rhombohedral Y6CmO12 (R-3, No. 148) / r2SCAN / computed energy gap including spin-orbit interaction: 1.04 eV
CsCl-type CuPd / r2SCAN / spectral reflectance R(λ) at 450 nm: 57 % / spectral reflectance R(λ) at 550 nm: 60 % / spectral reflectance R(λ) at 633 nm: 62 % / spectral reflectance R(λ) at 650 nm: 63 %
orthorhombic Au2BaGeTe4 (I222, No. 23) / r2SCAN / lowest zone-center optical phonon frequency (negative if imaginary): 16.87 cm⁻¹
PdAg4 (C2/m) / r2SCAN / E_form: -0.02 eV/atom
PtGe contact to β-Ga2O3 (001) / r2SCAN with HSE06 band edges (remark: this method failed its lab check) / φBn: 0.68 eV / φBp: 3.51 eV
cubic CaH6IrK (F-43m, No. 216), Mössbauer signal from 193Ir nuclei / r2SCAN / δ(Ir) relative to metallic Ir: 0.41 mm/s / ΔEQ(Ir): 0.00 mm/s
orthorhombic InLa2Rh (Pnma, No. 62) / r2SCAN / Drude plasma energy ħΩ_p: 2.67 eV / Fermi velocity vF (rms): 3.04 ×10⁵ m/s / figure of merit ρ0λ: 22.2 ×10⁻¹⁶ Ω m² / lowest free-carrier plasma energy: 2.47 eV / plasma frequency along the direction where it is highest: 3.01 eV / ρ × λ (best axis): 17.5 ×10⁻¹⁶ Ω m²
rhombohedral Al3As6Ga4Sb (R3m, No. 160), Ge at the Ga position (Ge_{Ga}) (site 1 of 4), 1 of 12 replaced / r2SCAN (remark: doubtful) / total magnetization of the cell: 0.250 μB / maximum local spin moment: 0.038 μB
SrMgMo6S8 (P1) / r2SCAN+rVV10 / E_form: -1.09 eV/atom
monoclinic H3LiO6Se2 (Pc, No. 7) / r2SCAN+D4 / average volume per atom: 10.6 Å³/atom; vs observed: volume = 10.77 Å³/atom (diffraction)
Cs3W2Cl9 (P63/mmc) / r2SCAN+U+rVV10 / convex hull distance ΔE_hull: 0.0 meV/atom / theoretical density: 4.44 g/cm^3
monoclinic C10H10Cu3N4O12 (P2_1/c, No. 14) / r2SCAN+rVV10 / elastic stiffness constant C44: 10.6 GPa / elastic stiffness constant C55: 10.2 GPa / elastic stiffness constant C66: 51.5 GPa / elastic stiffness constant C15: 19.1 GPa / elastic stiffness constant C25: 8.6 GPa / elastic stiffness constant C35: -0.8 GPa